DFT results

1. tetragonal TiCu4ZnAl2 [P4/mmm], Au-on-Zn substitution, 1-in-4 replacement: PET-OMat-S (machine-learned potential) substitution energy 0.2 eV
2. ZrNi2Cu [P4/mmm]: r2SCAN meta-GGA resistivity times mean free path, ρλ (in the basal plane) 12.31 10⁻¹⁶ Ω m², resistivity times mean free path, ρλ (along c) 31.17 10⁻¹⁶ Ω m²
3. tetragonal ZrNbW4Cr2N4 [I4mm]: DFT (PBEsol) density of states within about 0.4 eV of the Fermi level 0.351 states/eV per atom
4. MgLaNi2Sb2 [P-3m1], on the lattice of MgLaNi2As2: DFT-LDA density of states within about 0.2 eV of the Fermi level 0.452 states/eV per atom
5. tetragonal Pt5AgZn4 [P4/mmm]: r2SCAN meta-GGA resistivity times mean free path along worst axis 12.2 ×10⁻¹⁶ Ω m²
6. orthorhombic CsLaCdTe3 (010) surface [Cmcm]: HSE06, as a correction to r²SCAN+rVV10 surface ionisation energy by HSE06 3.50 eV, surface electron affinity by HSE06 at the most stable face 1.24 eV
7. B20 manganese monosilicide: PBEsol+DMFT largest lasting moment of a d shell in the paramagnet 0.803 μB, largest instantaneous moment of a d shell 2.038 μB, mass enhancement of the quasiparticles 2.007
8. CsCl-type RhIn: r2SCAN meta-GGA volume 16 Å³ per atom; vs experiment: volume = 16.32 Å³/atom (diffraction)
9. HfTi4Se8 [R-3m]: r2SCAN meta-GGA theoretical band gap 0.0 eV
10. hexagonal ScGa2 [P6/mmm]: BEEF-vdW formation energy -0.5 eV per atom
11. Cu2MgSiSe4 [Pmn21], Cu on Mg's site: r²SCAN with HSE06 band edges unpaired electrons (charge 0) 1, unpaired electrons (charge -1) 0.00
12. orthorhombic La3AlS6 [Cmc21]: HSE06 hybrid DFT theoretical band gap 3.1 eV
13. trigonal AcHgO6I [P312], -3% biaxial strain parallel to (0001): DFT (PBEsol) volume 15 Å³ per atom
14. monoclinic Y2Co3RuSi2Ge2 [Pm], SL with (m, n) = (2, 2): DFT (PBEsol) formation energy -0.8 eV per atom
15. Ru (10-10)–ML InSe interface: r²SCAN+rVV10 (remark: the sheet didn't stay whole) unrelaxed work of separation 3.869 J/m², spacing 1.838 Å, work function of the contact 4.856 eV, change of vacuum level on adding the sheet 0.350 eV
16. orthorhombic Ba2ZnGa2 [Immm]: r2SCAN meta-GGA resistivity times mean free path along worst axis 181 ×10⁻¹⁶ Ω m², spin polarisation of current 15 %